Boltzmann equation in r2SCAN+U run on double perovskite Sr2CuTeO6 (remark: without scattering by spins) finished: lattice thermal conductivity anisotropy κ_max/κ_min at room temperature (r2SCAN+U, BTE) = 1.27, lattice thermal conductivity κl along the lowest-conductivity direction, calculated with r²SCAN+U at room temperature = 2.44 W/(m·K), orientation-averaged phonon thermal conductivity at room temperature from r²SCAN+U Boltzmann transport calculations = 2.88 W/(m·K)
Boltzmann equation in r2SCAN+U run on CuCrO2 in R-3m (remark: without scattering by spins) finished: lattice thermal conductivity anisotropy κ_max/κ_min at room temperature (r2SCAN+U, BTE) = 1.18, smallest principal value of the lattice thermal conductivity tensor at room temperature from the Boltzmann transport equation with r²SCAN+U = 62.26 W/(m·K), average κ_lat (r2SCAN+U, 300 K) = 65.96 W/(m·K); vs observed: thermal conductivity 5.5 W/(m K) (polycrystal, 300 K)